When orthorhombic InLi2AsS4 [Imma] is calculated with HSE06, the calculated electronic band gap is 1.9 eV.

When tetragonal Au4BaSb4 [P4_2/n] is calculated with r²SCAN+rVV10, the calculated electronic band gap is 0.0 eV.

When LuBi(BO3)2 [R-3] is calculated with HSE06, the calculated electronic band gap is 5.2 eV.

When monoclinic ThK2Cl8 [C2/m] is calculated with HSE06, the calculated electronic band gap is 4.4 eV.

When trigonal Sr3SSe2 [P-3m1] (+1% uniaxial strain parallel to [1-100]) is calculated with HSE06, the calculated electronic band gap is 3.1 eV.

When monoclinic GaZnAgTe3 [Cm] is calculated with HSE06+D3, the calculated electronic band gap is 1.1 eV.

We ran LDA on Cu24Al7Pb [Imm2] and found that its calculated electronic band gap is 0.0 eV.

We ran r²SCAN+rVV10 on tetragonal FeCoSe2 [P-4m2] and found that its calculated electronic band gap is 0.6 eV.

We ran r²SCAN on monoclinic TcScCa2O6 [P2_1/c] and found that its calculated electronic band gap is 0.0 eV.

We ran r²SCAN+rVV10 on monoclinic PtLiCl4 [C2/c] and found that its calculated electronic band gap is 1.0 eV.

When monoclinic In2CuAg2 [C2/m] ((010) plane strained biaxially by +3%) is calculated with LAK, the calculated electronic band gap is 0.0 eV.

We ran HSE06 on orthorhombic Ga2InSb2As [Imm2] and found that its calculated electronic band gap is 0.6 eV.

We ran LC-ωPBE on body-centered cubic SF6 (P = 2 GPa) and found that its calculated electronic band gap is 15.4 eV.

We ran PBE0 on hexagonal Hg3AsS4Cl [P6_3mc] and found that its calculated electronic band gap is 3.2 eV. In the lab, Hg3AsS4Cl (P63mc) shows an optical gap of 2.41 eV (taken as an indirect gap, at room temperature, from a Tauc plot of absorption, on a single crystal).

We ran r²SCAN+rVV10 on BBi [F-43m] and found that its calculated electronic band gap is 0.5 eV.

We ran HSE06 on Ra2PbSe3 [Immm] and found that its calculated electronic band gap is 2.5 eV.